DFT results

zirconium orthogermanate (ZrGeO4) (Cmmm, #65) by HSE06 => lattice constant a 6.505 Å, lattice constant b 6.664 Å, lattice constant c 3.059 Å, density 5.706 g/cm³, mean distance to the nearest neighbour 1.933 Å, shortest distance from O to its first shell of neighbours 1.877 Å
BeZn4S5 (I-4m2, #119), neutral Be vacancy (VBe), Be-rich by r2SCAN => unrelaxed formation energy 4.94 eV
Zn2CdMgTe4 (R3m, #160) by r2SCAN => volume 31.5 Å³/atom
CsPuCO5 (P63/mmc) by r2SCAN => net magnetic moment 0.38 μB/atom
AgCeCl6 (C2/m, #12) by HSE06 => sizes of the largest moments within atomic spheres (Ag) 0.40 μB, sizes of the largest moments within atomic spheres (Cl) 0.13 μB
ZnRh3Nb2 (P4/mmm, #123) by r2SCAN (remark: metallic, and in good metals electrons carry most of the heat) => bulk over shear modulus 2.94, longitudinal sound speed 5.52 km/s, transverse sound speed 2.67 km/s, mean sound speed 3.00 km/s, Debye temperature 363 K, minimum lattice thermal conductivity 1.0 W/(m K)
PuAgBa2O6 (I4/m, #87) by r²SCAN+U => largest spin moment within a sphere 1.37 μB
ThCr2Si2-type Co2LaP2, at 2 GPa by r2SCAN => lowest optical phonon at the zone centre (negative if imaginary) 122.4 cm⁻¹
Ti3Pd2In3 (Immm) by r2SCAN (remark: metallic, and in good metals electrons carry most of the heat) => bulk over shear modulus 2.49, longitudinal sound speed 4.68 km/s, transverse sound speed 2.40 km/s, mean sound speed 2.68 km/s, Debye temperature 305 K, minimum lattice thermal conductivity 0.77 W/(m K)
WFeZn2O6 (P1, #1) by r²SCAN+U => shear modulus 59.8 GPa, Young's modulus 159 GPa, Poisson ratio 0.33, density 7.11 g/cm³, hydrostatic bulk modulus 155 GPa, universal anisotropy index 0.19
Na8GeP4 (Fd-3m, #227) by r2SCAN => energy above hull 0.0 meV/atom, cohesive energy 2.50 eV/atom, density 2.11 g/cm³
Bi2PbCd (I-42d, #122) by r2SCAN => lowest optical phonon at the zone centre (negative if imaginary) 12.32 cm⁻¹
Mn2Mo (P63/mmc, #194) by r2SCAN => resistivity times mean free path along worst axis 34.5 ×10⁻¹⁶ Ω m²
YbPo (Fm-3m, #225) by r2SCAN => volume 33.7 Å³/atom; vs lab value: volume = 35.00 Å³/atom (diffraction)
Al5GaPAs5 (P3m1, #156) by SevenNet-l3i5 (machine-learned potential) => volume 23.1 Å³/atom
ZnSr2Si3 (Fmmm, #69) by r2SCAN => states at the Fermi level 0.39 per eV per atom